- Al5As2Sb3 in I-4m2, +2% biaxial strain in the (001) plane, other dimensions held: HSE06 computed smallest direct gap 1.377 eV
- Al7N2P5 in I-4m2, no. 119, keeping the Ga7N2P5 lattice: HSE06 computed smallest direct gap 1.698 eV, median energy of the optical transitions 6.003 eV
- antiperovskite Mg3NBi, P = 15 GPa: LDA computed smallest direct gap 0.944 eV
- GaAl3N4 in P-4m2, no. 115: EV93 computed smallest direct gap 3.656 eV; vs experimental value: Al0.75Ga0.25N (alloy, wurtzite, P63mc): band gap 5.25 eV (film, 300 K, deep-UV photoluminescence)
- CdZn4S2Se3 in R3m, no. 160, (0001) in-plane biaxial strain of +2.4%: mBJ computed smallest direct gap 2.640 eV
- InAlN2 in R-3m, no. 166, P = 10 GPa: SCAN computed smallest direct gap 3.220 eV; vs experimental value: Al0.5In0.5N (alloy, wurtzite, P63mc): optical gap 2.56 eV (film, sputtered on sapphire, degenerate n-type 10^20-10^21 cm-3, Burstein-Moss shifted)
- BaSiTeO6 in P-6c2, no. 188: DD-r2SCANH computed smallest direct gap 7.195 eV
- wurtzite AlN in P63mc, +2.25% shear strain between [0001] and [1-100]: PBEsol computed smallest direct gap 4.049 eV; vs experimental value: unstrained AlN (wurtzite, P63mc): band gap 6.2 eV (300 K, direct)
- Rb4Br2IClF4 in Amm2, no. 38, keeping the Cs4Br2IClF4 lattice: r²SCAN computed smallest direct gap 2.702 eV